Computed values

At the r2SCAN+U level, Ce3PuO7 (Cmcm) shows a volume per atom of 15.4 Å³ per atom.
According to r2SCAN, LaRhGa2Al4 (P4/mmm) has a volume per atom of 18.6 Å³ per atom.
According to r2SCAN, Co4Rh3 (I4/mmm) has a volume per atom of 12.3 Å³ per atom.
According to HISS, V7W (I4/mmm) has a volume per atom of 13.3 Å³ per atom.
According to PBEsol, La4BiSe2S (Fmmm) has a volume per atom of 28.7 Å³ per atom.
At the HISS level, Cu2MgSiSe2Te2 (Fmm2) shows a volume per atom of 24.8 Å³ per atom.
According to r2SCAN+rVV10, BiHgO2Cl (Pnma) has a volume per atom of 20.6 Å³ per atom.
According to r2SCANh, PbAlO(BO3) (Pnma) has a volume per atom of 11.5 Å³ per atom. As measured, PbAlO(BO3) (Pnma) has a volume of 11.33 Å³/atom (diffraction).
According to r2SCAN, CuMgGe3N5 (P21) has a volume per atom of 11.4 Å³ per atom.
At the r2SCAN level, CaBi2HfO6 (R3) shows a volume per atom of 15.0 Å³ per atom.
According to PBEsol, WCo2Al (Fm-3m) has a volume per atom of 12.3 Å³ per atom.
At the r2SCAN level, Hg3BeS4 (Amm2) shows a volume per atom of 22.8 Å³ per atom.
According to r2SCAN, Cd3Be2Se5 (Imm2) has a volume per atom of 23.6 Å³ per atom.
According to r2SCAN, PdAu6Sn (Amm2) has a volume per atom of 17.7 Å³ per atom.
At the r2SCAN+D3(BJ) level, CaC12 (P6/mmm) shows a volume per atom of 9.4 Å³ per atom.
According to HSE06, CuAgHgSnSe2Te2 (C2) has a volume per atom of 29.3 Å³ per atom.
At the r2SCAN level, Si4C3Ge (Pmm2) shows a volume per atom of 12.3 Å³ per atom.
At the r2SCAN+U level, CuCrTeO6 (P42nm) shows a volume per atom of 10.3 Å³ per atom.
At the r2SCAN level, Zr5In12Sn3 (I4/m) shows a volume per atom of 22.4 Å³ per atom.
According to MACE-MPA-0 (machine-learned potential), In2Al2SeS3 (Cm) (ordering with Cm symmetry, 40% of pairs unlike) has a volume per atom of 28.5 Å³ per atom.
According to LDA, Co2Pt (Cmcm) (-2.4% uniaxial strain parallel to [100]) has a volume per atom of 11.7 Å³ per atom.
At the LDA level, AlBN2 (P3m1) (-0.5% biaxial strain in the (0001) plane) shows a volume per atom of 7.9 Å³ per atom.
At the r2SCAN level, Cs2RbGaO3 (C2/m) shows a volume per atom of 22.4 Å³ per atom.